ordered Ga0.125Al0.875N (space group Fmm2) was studied in HSE06, where its a equals 6.586 Å, its cell length b equals 8.397 Å and its unit-cell edge length c equals 11.41 Å.

B11 AuTi (space group P4/nmm) ([001] axis strained uniaxially by +0.8%) was studied in r2SCAN, where its a equals 3.316 Å, its unit-cell edge length c equals 6.136 Å, its mass density equals 12.05 g cm⁻³, its mean distance to the closest neighbouring atom equals 2.719 Å, its shortest Ti nearest-neighbour distance equals 2.719 Å and its largest Ti–ligand distance in the first coordination shell equals 3.316 Å. In the lab, unstrained AuTi (TiCu type (B11), P4/nmm) shows a = 3.33 Å (room-temperature phase).

HoN (space group Fm-3m) was studied in revPBE, where its a equals 4.903 Å. Measurements on it find a = 4.877 Å (NaCl type).

Within r²SCANh, V4Ba2Te3O18 (space group C2/c) is found to have an a of 19.829 Å, a cell length b of 5.680 Å, a unit-cell edge length c of 14.797 Å and an angle between the a and c axes of 99.11 degrees.

Within r²SCAN+D3(BJ), In4TeSe2S (space group Cm) is found to have an a of 17.28 Å, a cell length b of 4.063 Å, a unit-cell edge length c of 7.021 Å, a mass density of 5.292 g cm⁻³, a mean distance to the closest neighbouring atom of 2.628 Å and a β angle of the conventional unit cell of 98.41 degrees.

Sc2GaN3 (space group Cmcm) (biaxial ε∥ = -3%, (100) plane) was studied in r2SCAN, where its a equals 3.678 Å, its cell length b equals 18.43 Å, its unit-cell edge length c equals 4.368 Å, its mass density equals 4.523 g cm⁻³, its mean distance to the closest neighbouring atom equals 2.045 Å and its shortest Ga nearest-neighbour distance equals 1.931 Å.

Within r2SCAN, Nb3Ta2C2N3 (space group P3m1) is found to have an a of 2.988 Å and a unit-cell edge length c of 14.33 Å.

Within BEEF-vdW, NaInTe2O6 (space group Pbca) is found to have an a of 8.491 Å, a cell length b of 13.932 Å and a unit-cell edge length c of 10.801 Å. In experiments on it, a = 8.265, b = 13.568, c = 10.673 Å (298 K, diffraction, on the paper's own axes).

HfZrPtS6 (space group P3m1) was studied in rVV10, where its a equals 3.657 Å, its unit-cell edge length c equals 16.86 Å, its mass density equals 5.591 g cm⁻³ and its mean distance to the closest neighbouring atom equals 2.529 Å.

Within r2SCAN, trinickel tetrasulfide (space group Fd-3m) (at p = 12 GPa) is found to have an a of 9.144 Å, a mass density of 5.287 g cm⁻³, a mean distance to the closest neighbouring atom of 2.134 Å, a shortest S nearest-neighbour distance of 2.101 Å, a largest S–ligand distance in the first coordination shell of 2.218 Å and a volume strain εV of -7.544 %. As measured, Ni3S4 (Fd-3m) at ambient pressure has a = 9.471 Å and a density of 4.7 g/cm³.

Within r2SCAN, AgY4SeS2 (space group P2/m) is found to have an a of 6.958 Å, a cell length b of 3.963 Å and a unit-cell edge length c of 7.050 Å.

Within r2SCAN, a Sr_{La} center in ZnFeLa2O6 (space group R-3) (substitution level 1/8) is found to have an a of 5.555 Å, a unit-cell edge length c of 13.32 Å, an average distance from the impurity site to the 9 nearest atoms of 2.711 Å and a ΔV_atom/V_atom of -0.494 %.

Within PBEsol, PtCr (space group P4/mmm) is found to have an a of 2.655 Å, a unit-cell edge length c of 3.818 Å, a mass density of 15.24 g cm⁻³, a mean distance to the closest neighbouring atom of 2.655 Å, a shortest Pt nearest-neighbour distance of 2.655 Å and a largest Pt–ligand distance in the first coordination shell of 2.678 Å.

ScCo2 (space group P63/mmc) was studied in r2SCAN, where its a equals 4.847 Å, its unit-cell edge length c equals 8.125 Å, its mass density equals 6.541 g cm⁻³, its mean distance to the closest neighbouring atom equals 2.568 Å and its minimum atomic pair distance r_min equals 2.416 Å.

Within r2SCAN, In2AgAuNi (space group P3m1) is found to have an a of 4.453 Å, a unit-cell edge length c of 5.532 Å, a mass density of 10.37 g cm⁻³, a mean distance to the closest neighbouring atom of 2.684 Å and a minimum atomic pair distance r_min of 2.612 Å.

Within rVV10, C22H18O2 (space group P-1) (at 2 GPa) is found to have an a of 7.910 Å, a cell length b of 9.138 Å, a unit-cell edge length c of 9.928 Å, a mass density of 1.535 g cm⁻³, a mean distance to the closest neighbouring atom of 1.146 Å and a shortest C nearest-neighbour distance of 1.083 Å. Experiment gives C22H18O2 (P-1) a = 8.128, b = 9.465, c = 10.758 Å (single crystal, 100 K, single-crystal X-ray diffraction, on the paper's own axes).